First-principles data

Li3TlI4 (Cmmm) was studied in DD-r2SCANH, where its theoretical Eg equals 4.18 eV. Hf3Se2Te4 (P-3m1) was studied in vdW-DF3-opt1, where its theoretical Eg equals 0.00 eV. In the lab, BiB3O6 (C2) shows a band gap of 4.55 eV (single crystal). δ-BiB3O6 was studied in hybrid DFT (HSE06), where its theoretical Eg equals 5.50 eV. Li4Th3Sn4 (Immm) was studied in hybrid DFT (HSE06), where its theoretical Eg equals 0.00 eV. Bi2Si3O9 (P63/m) was studied in r2SCANh, where its theoretical Eg equals 5.15 eV. Within DFT (LDA), Ba2TiO4 (P21/c) is found to have a theoretical Eg of 4.25 eV. Rb2HfSI4 (P4/mmm) was studied in hybrid DFT (HSE06), where its theoretical Eg equals 2.85 eV. Zn6S5Se(100) surface (C2) (17.2 Å thick) was studied in hybrid DFT (HSE06), where its theoretical Eg equals 3.21 eV. Within hybrid DFT (HSE06), SrAgBiTe3 (P21/m) is found to have a theoretical Eg of 1.33 eV. Within hybrid DFT (HSE06), Ge2As2Te5 (P-3m1) is found to have a theoretical Eg of 0.36 eV. LiGe3SbTe5 (Cm) was studied in hybrid DFT (HSE06), where its theoretical Eg equals 0.82 eV. Within hybrid DFT (HSE06), YNiF5 (C2/c) is found to have a theoretical Eg of 6.37 eV. xenotime-type GdAsO4 (applied [110]–[001] shear of +2.25%) was studied in PBE0, where its theoretical Eg equals 6.81 eV. Within r2SCAN+rVV10, C8H24La2O20P4 (P-1) is found to have a theoretical Eg of 4.52 eV. Within HISS, Ti2SSeTe2 (R3m) is found to have a theoretical Eg of 1.02 eV. Cu2ZrTe3 (C2/m) (at 8 GPa) was studied in HSEsol, where its theoretical Eg equals 0.00 eV. TlCu2TcCl8 (P-1) was studied in r2SCAN+rVV10, where its theoretical Eg equals 0.37 eV. Within DD-r2SCANH with spin-orbit coupling, MgIn3SnP5 (P21) is found to have a theoretical Eg of 1.95 eV. Within hybrid DFT (HSE06), Ca2AuIn3 (Cm) is found to have a theoretical Eg of 0.00 eV. TaCoNiRu (Pmmm) was studied in DFT (r2SCAN), where its theoretical Eg equals 0.00 eV. Within DFT (r2SCAN), Hf2Co3Ir (R-3m) is found to have a theoretical Eg of 0.00 eV. K2ThCl6 (Pbcn) was studied in hybrid DFT (HSE06), where its theoretical Eg equals 5.33 eV. pseudo-hollandite TlCr5Se8 was studied in HSE06+D3 (remark: D3 may have made this false), where its theoretical Eg equals 0.78 eV. CuHg2GaSe4 (I-4) was studied in HISS+SOC, where its theoretical Eg equals 0.85 eV. TeSO (Pbca) was studied in r2SCAN+rVV10, where its theoretical Eg equals 1.72 eV. RbBiGeO4 (P21/m) was studied in hybrid DFT (HSE06), where its theoretical Eg equals 4.54 eV. Within HLE17, Ti3Ru (Immm) (biaxial ε∥ = +2%, (001) plane) is found to have a theoretical Eg of 0.00 eV. SrZrSb2 (R-3m) was studied in hybrid DFT (HSE06), where its theoretical Eg equals 0.00 eV. Within DFT (r2SCAN), Nb6FeRh (Pm-3) is found to have a theoretical Eg of 0.00 eV. Within hybrid DFT (HSE06), B3AlN3As (Amm2) (external pressure of 1.5 GPa) is found to have a theoretical Eg of 0.00 eV. Within DSH, Na3Sr3AsSb2 (P-62m) (external pressure of 1.5 GPa) is found to have a theoretical Eg of 2.03 eV. Within r2SCAN+rVV10, Cs3Bi3PaSe8 (R-3m) is found to have a theoretical Eg of 0.37 eV.